Q: What does r²SCAN give for LaRhPd [Imma]?
A: The unscreened Drude plasma frequency ħω_p is 3.53 eV, the smallest principal Drude plasma energy ħω_p is 3.42 eV, the lowest plasmon frequency is 10.24 eV, the Q_LSP (−ε′/ε″) at 633 nm is 0.14, the α_s (opaque sample) is 41 % and the daylight transmittance of a 10 nm film is 22 %.

Task: estimate the r²SCAN result for Ru3Ga2Al [Cmmm].
Answer: unscreened Drude plasma frequency ħω_p 7.04 eV, smallest principal Drude plasma energy ħω_p 6.76 eV, lowest plasmon frequency 2.04 eV, transparency bandwidth above the plasmon resonance 0.00 eV, Q_LSP (−ε′/ε″) at 633 nm 0.45 and α_s (opaque sample) 34 %

Q: What does r²SCAN give for Hf4N3 [C2/m]?
A: The unscreened Drude plasma frequency ħω_p is 3.91 eV, the smallest principal Drude plasma energy ħω_p is 3.47 eV, the lowest plasmon frequency is 17.69 eV, the α_s (opaque sample) is 51 %, the daylight transmittance of a 10 nm film is 32 % and the width of the energy range where the principal components of Re ε differ in sign is 0.00 eV.

Task: estimate the r²SCAN result for Ba2Pd6AgB [R-3m].
Answer: unscreened Drude plasma frequency ħω_p 2.64 eV, smallest principal Drude plasma energy ħω_p 2.48 eV, α_s (opaque sample) 47 %, daylight transmittance of a 10 nm film 26 %, width of the energy range where the principal components of Re ε differ in sign 0.00 eV and mean ε2 over 800–2500 nm (interband only, no Drude term) 27

Q: What does r²SCAN give for CoNi5 [P-6m2]?
A: The unscreened Drude plasma frequency ħω_p is 6.90 eV, the smallest principal Drude plasma energy ħω_p is 6.02 eV, the Q_LSP (−ε′/ε″) at 633 nm is 0.58, the α_s (opaque sample) is 27 %, the daylight transmittance of a 10 nm film is 17 % and the width of the energy range where the principal components of Re ε differ in sign is 0.00 eV.

Task: estimate the r²SCAN result for NbNi3Au2 [Cmmm].
Answer: unscreened Drude plasma frequency ħω_p 3.25 eV, smallest principal Drude plasma energy ħω_p 2.58 eV, α_s (opaque sample) 36 %, daylight transmittance of a 10 nm film 11 %, width of the energy range where the principal components of Re ε differ in sign 0.00 eV and mean ε2 over 800–2500 nm (interband only, no Drude term) 47

Task: estimate the r²SCAN result for Rh3Al5 [Cmmm].
Answer: unscreened Drude plasma frequency ħω_p 4.81 eV, smallest principal Drude plasma energy ħω_p 4.01 eV, lowest plasmon frequency 19.52 eV, α_s (opaque sample) 46 %, daylight transmittance of a 10 nm film 31 % and width of the energy range where the principal components of Re ε differ in sign 0.00 eV

Q: What does r²SCAN give for gadolinium monosilicide (GdSi) [Pnma]?
A: The unscreened Drude plasma frequency ħω_p is 1.93 eV, the lowest plasmon frequency is 14.92 eV, the α_s (opaque sample) is 53 %, the daylight transmittance of a 10 nm film is 31 % and the mean ε2 over 800–2500 nm (interband only, no Drude term) is 23.

Task: estimate the r²SCAN result for TaMn [Pm-3m].
Answer: unscreened Drude plasma frequency ħω_p 4.55 eV, lowest plasmon frequency 22.43 eV, α_s (opaque sample) 44 %, daylight transmittance of a 10 nm film 10 % and mean ε2 over 800–2500 nm (interband only, no Drude term) 9.8

Task: estimate the r²SCAN result for YCuAg [P2_1/c].
Answer: unscreened Drude plasma frequency ħω_p 3.13 eV, smallest principal Drude plasma energy ħω_p 2.95 eV, lowest plasmon frequency 10.91 eV, Q_LSP (−ε′/ε″) at 633 nm 0.68, α_s (opaque sample) 36 % and daylight transmittance of a 10 nm film 35 %

Q: What does r²SCAN give for NbFeIrPt [I-4m2]?
A: The unscreened Drude plasma frequency ħω_p is 5.32 eV, the α_s (opaque sample) is 43 %, the daylight transmittance of a 10 nm film is 14 %, the width of the energy range where the principal components of Re ε differ in sign is 0.00 eV and the mean ε2 over 800–2500 nm (interband only, no Drude term) is 24.

Q: What does r²SCAN give for WAlSi [I4mm]?
A: The unscreened Drude plasma frequency ħω_p is 3.84 eV, the smallest principal Drude plasma energy ħω_p is 3.04 eV, the lowest plasmon frequency is 20.87 eV, the threshold photon energy ħω_ib for interband absorption is 0.56 eV, the α_s (opaque sample) is 55 % and the daylight transmittance of a 10 nm film is 44 %.

Q: What does r²SCAN give for LiMgPtAl [F-43m]?
A: The unscreened Drude plasma frequency ħω_p is 7.62 eV, the lowest plasmon frequency is 6.88 eV, the Q_LSP (−ε′/ε″) at 633 nm is 3.7, the α_s (opaque sample) is 21 %, the daylight transmittance of a 10 nm film is 64 % and the mean ε2 over 800–2500 nm (interband only, no Drude term) is 18.

Task: estimate the r²SCAN result for Ba2MgAu3Ge4 [P-4m2].
Answer: unscreened Drude plasma frequency ħω_p 4.07 eV, smallest principal Drude plasma energy ħω_p 2.68 eV, lowest plasmon frequency 12.04 eV, Q_LSP (−ε′/ε″) at 633 nm 0.05, α_s (opaque sample) 44 % and daylight transmittance of a 10 nm film 38 %

Q: What does r2SCAN+U give for palladium cobaltate delafossite?
A: The unscreened Drude plasma frequency ħω_p is 3.87 eV, the smallest principal Drude plasma energy ħω_p is 0.40 eV, the lowest plasmon frequency is 8.76 eV, the threshold photon energy ħω_ib for interband absorption is 0.73 eV, the α_s (opaque sample) is 58 % and the daylight transmittance of a 10 nm film is 49 %.
Experimentally, it has a plasma energy of 4.13 eV (in the basal plane, Drude-Lorentz fit to infrared conductivity).

Q: What does r²SCAN give for perovskite-type LaRh3B?
A: The unscreened Drude plasma frequency ħω_p is 3.91 eV, the lowest plasmon frequency is 13.12 eV, the α_s (opaque sample) is 49 %, the daylight transmittance of a 10 nm film is 17 % and the mean ε2 over 800–2500 nm (interband only, no Drude term) is 13.